With HSE06 with spin–orbit coupling, we obtain for electron carriers in calcium orthostannate (Ca2SnO4) (space group Pbam) a S (600 K, doping 1e+18 cm⁻³) of -461 uV/K, a S (600 K, doping 1e+19 cm⁻³) of -267 uV/K and a S (600 K, doping 1e+20 cm⁻³) of -102 uV/K.
With r2SCAN+rVV10 with HSE06 band edges, we obtain for a Te vacancy defect in magnesium zinc telluride (MgZn2Te3) (space group Cc) (site 4a at 0.37 0.24 0.63, in the growth that favours it most) (remark: further charges may be stable) a defect formation energy E^f for a mid-gap Fermi level of 2.64 eV.
Calculations on barium titanium oxide (Ba3Ti20O40) (space group C2/m) with r2SCAN+U yield an energy above the convex hull of 0.0 meV per atom and a density ρ of 4.36 g cm⁻³.
Calculations on yttrium platinum gallium boride (Y2Pt6GaB) (space group R-3m) with r2SCAN meta-GGA yield an yttrium 4d occupation number per atom of 1.9, an E_F-referenced center of mass of the occupied Y 4d partial DOS of -3.21 eV, a platinum 5d occupation number per atom of 8.9, an E_F-referenced center of mass of the occupied Pt 5d partial DOS of -3.68 eV, a gallium 4s occupation number per atom of 1.1 and an E_F-referenced center of mass of the occupied Ga 4s partial DOS of -8.05 eV.
With RPA+ on r2SCAN's orbitals, we obtain for Li migration by the interstitial mechanism in HfO2 (monoclinic, charge +1) (remark: this method missed its lab check) a migration energy barrier E_m within the (1 0 0) plane of 1.29 eV.
Calculations on a W-on-La antisite in high-temperature La2WO6 (site 4b at 0.16 0.01 0.51) with r2SCAN with HSE06 band edges (remark: further charges may be stable) yield a (+3/+2) CTL above the VBM of 3.16 eV and a (+2/+1) CTL above the VBM of 3.63 eV.
With r2SCAN with spin–orbit coupling, we obtain for holes in MgInGaTe4 (space group I-4) a max. power factor/τ (T = 300 K) of 6.6 ×10¹⁰ W/(m K² s), a max. power factor/τ (T = 600 K) of 19 ×10¹⁰ W/(m K² s) and a max. power factor/τ (T = 900 K) of 35 ×10¹⁰ W/(m K² s).
Calculations on intermetallic SrCaPdZn (space group R3m) with r2SCAN+rVV10 yield a first-neighbor distance r(Pd–Zn) of 2.51 Å, a first-neighbor distance r(Ca–Zn) of 3.09 Å and a first-neighbor distance r(Sr–Pd) of 3.26 Å.
With r2SCAN meta-GGA, we obtain for Ru-99 Mossbauer data on calcium copper ruthenium oxide (Ca2CuRuO6) (space group P2_1/c) a Ru Mössbauer isomer shift with respect to ruthenium metal of 0.13 mm/s, a quadrupole coupling eQV_zz at the Ru site of -0.23 mm/s, an electric field gradient V_zz at Ru of -3.02 ×10²¹ V/m² and a (V_xx − V_yy)/V_zz at the Ru site of 0.29.
Calculations on titanium tantalum vanadium carbide (Ti3Ta2V4C6) (space group C2/m) with r2SCAN meta-GGA yield an enthalpy of formation of -0.76 eV atom⁻¹.
With r2SCAN meta-GGA, we obtain for intermetallic Pd4Au4Bi (space group I4/mmm) a DOS at the Fermi level (SOC included) of 0.36 per eV per atom.
Calculations on lanthanum zinc silicide (La2ZnSi3) (space group Fmmm) with r2SCAN meta-GGA yield an average net Bader charge per La atom of 1.38 e, an average net Bader charge per Zn atom of -0.41 e and an average net Bader charge per Si atom of -0.79 e.
Calculations on Sr4Mn3O10 (space group I4/mmm) with r2SCAN+U yield a total magnetic moment per atom of 0.00 μ_B/atom.
Calculations on intermetallic Y4ZnInAl2 (space group R-3m) with r2SCAN meta-GGA yield a bare intraband plasma frequency ħω_p of 3.33 eV, a minimum unscreened plasma energy over polarizations of 3.11 eV, an energy of the lowest plasmon mode of 13.01 eV, a −ε_1/ε_2 at 633 nm of 0.04, a solar absorptance α_s (opaque) of 43 % and a daylight transmittance of a 10 nm film of 18 %.
Calculations on Ni(111) on CdF2(111) (fluorite structure) with r2SCAN+rVV10 with HSE06 band edges yield an n-type SBH of 0.49 eV.
With r2SCAN meta-GGA, we obtain for lanthanum palladium silicide (La3Pd20Si6) (space group Fm-3m) a bare intraband plasma frequency ħω_p of 2.91 eV, an energy of the lowest plasmon mode of 21.97 eV, a −ε_1/ε_2 at 633 nm of 0.10, a solar absorptance α_s (opaque) of 46 %, a daylight transmittance of a 10 nm film of 31 % and an absorptive part ε_2 of the interband dielectric function averaged from 800 to 2500 nm of 33.
With r2SCAN meta-GGA, we obtain for intermetallic PrPtSn (space group Pnma) (remark: metallic, and in good metals electrons carry most of the heat) a κ_el at 300 K from the Wiedemann–Franz relation of 14 W/mK, a Pugh's ductility index (B/G) of 2.39, a longitudinal sound velocity of 3.93 km s⁻¹, a shear-wave speed c_s of 2.04 km s⁻¹, an average sound velocity of 2.28 km s⁻¹, a T_Debye of 237 K and an amorphous limit of the lattice thermal conductivity of 0.54 W/mK.
With r2SCAN meta-GGA, we obtain for intermetallic Ca6Pd5Sn (space group Immm) an imaginary part of the interband dielectric function at 0.5 eV of 86, an imaginary part of the interband dielectric function at 0.75 eV of 61, an imaginary part of the interband dielectric function at 1 eV of 41, an imaginary part of the interband dielectric function at 1.25 eV of 25, an imaginary part of the interband dielectric function at 1.5 eV of 19 and an imaginary part of the interband dielectric function at 2 eV of 8.1.
With vdW-DF3-opt2, we obtain for AlB2-type holmium diboride an a of 3.266 Å and a lattice constant c of 3.815 Å. As measured, it has a = 3.281, c = 3.813 Å (diffraction).
Calculations on tin(IV) selenide (SnSe2) (space group R-3m) with r2SCAN+D3(BJ) yield an energy at which optical absorption first reaches 10 per micrometre of 2.464 eV, a reflectivity at 589 nm of 30.55 %, a real part of the complex refractive index at 589 nm of 3.452, a real part of the complex refractive index at 193 nm of 1.807 and a k (193 nm) of 2.832. Measurements on SnSe2 (P-3m1) find a refractive index of 2.88 (along c).
With HSE06 hybrid DFT, we obtain for In4 N3 Sb1 (space group Pm) a frequency of the lowest Γ-point optical mode (negative values denote imaginary frequencies) of 38.90 1/cm.
With PET-OMAD-S (machine-learned potential), we obtain for In1 P1 Te1 Zn1 (space group R3m) an atomic volume of 26.7 Å3/atom.
Calculations on interstitial Mo diffusion in diamond-cubic carbon (neutral charge state) with CCSD(T) embedded in RPA+ (remark: At the highest saddle the closed shell isn't the lowest electronic state; The program warned of excitonic_instability) yield an activation energy for 3D migration of 4.24 eV.
With DFT (PBEsol), we obtain for the (105) surface plane of iron aluminum silicide (Fe5AlSi4) (space group P4/mmm) (no spin) a work function φ of 5.01 eV.